Computed values

We ran r2SCAN on Ca12Te4O25 [P1] and found that its shear modulus is 50 GPa and its Young's modulus is 129 GPa.
When BaAgAuTe2 [Cmme] is calculated with PBEsol (remark: doubtful), the mean electronic relative permittivity is 12.21 and the long-wavelength refractive index (mean over directions) is 3.494.
When sapphire (Al2O3) is calculated with r2SCAN, the density is 3.99 g/cm³, the energy above competing phases is -313 meV/atom and the cohesive energy is 6.45 eV/atom. As measured, it has a density of 3.98 g/cm³ (ceramic, sintered) and a cohesive energy of 731 kcal/mol, or 6.34 eV per atom (corundum).
When the (110) facet of Ga2AsSb [Pmn21] (8.1 Å thick film) is calculated with HSE06, the surface electron affinity is 3.91 eV.
When NaOsF6 [R-3] is calculated with evGW0@r2SCAN, the calculated band gap is 6.34 eV.
When InTaSe2 [P-6m2] is calculated with r2SCAN, the mean interband ε2 from 800 to 2500 nm is 24.
We ran PET-MAD-S 1.6 (machine-learned potential) on Li2LaYCu4P4 [P-3m1] (superlattice with 1/1 periodicity) and found that its elastic constant C44 is 43.91 GPa, its Poisson's ratio (Hill average) is 0.264, its longitudinal speed of sound in a polycrystal is 5.334 km/s, its transverse speed of sound in a polycrystal is 3.023 km/s and its elastic Debye temperature is 400.8 K.
We ran r2SCAN on Ba2SiS8O28 [P21/c] and found that its energy of formation is -1.73 eV/atom.
We ran r2SCAN on the (100) facet of Ba(NO3)Cl [Pnma] (outermost layer O, subsurface half a plane of N, 2 O, Cl and Ba, from the bulk band edges) and found that its surface ionization energy is 8.41 eV.
We ran HSE06 on double perovskite Ca3WO6 ((100) in-plane biaxial strain of +1%) and found that its volume is 13.1 Å³/atom. Measurements on unstrained Ca3WO6 (P21/c) find a volume of 12.91 Å³/atom (diffraction).
When Cs2BaCu2F7 [I4/mmm] is calculated with r2SCAN+U, the calculated band gap is 0.41 eV.
We ran r2SCAN on La on Hf's site next to a vacancy of O in HfSiO4 [I41/amd] and found that its metastable transition level above valence band (+1/0) is 2.96 eV and its metastable transition level above valence band (0/-1) is 2.70 eV.
We ran r2SCAN+U on NiGeTaO6 [P42nm] and found that its shear modulus is 98.2 GPa, its Young's modulus is 255 GPa, its Poisson ratio is 0.30, its density is 7.36 g/cm³, its hydrostatic bulk modulus is 204 GPa and its universal anisotropy index is 0.99.
We ran LDA on gray As [R-3m] (-2% uniaxial strain along [11-20]) and found that its lowest optical phonon at the zone centre (negative if imaginary) is 147.9 cm⁻¹.
When Am2Zr7O16 [R-3] is calculated with r2SCAN, the electron mass (in the ab plane) is 0.86 m_e and the electron mass (along c) is 14 m_e.
We ran r2SCAN on LiCuGa2Se2S2 [C2] (+2.4% biaxial strain in the (010) plane, other dimensions held) and found that its calculated smallest direct gap is 1.472 eV.